PbTe (Fm-3m, longitudinal, 4 K) | experimental | electron mass 0.24 m_e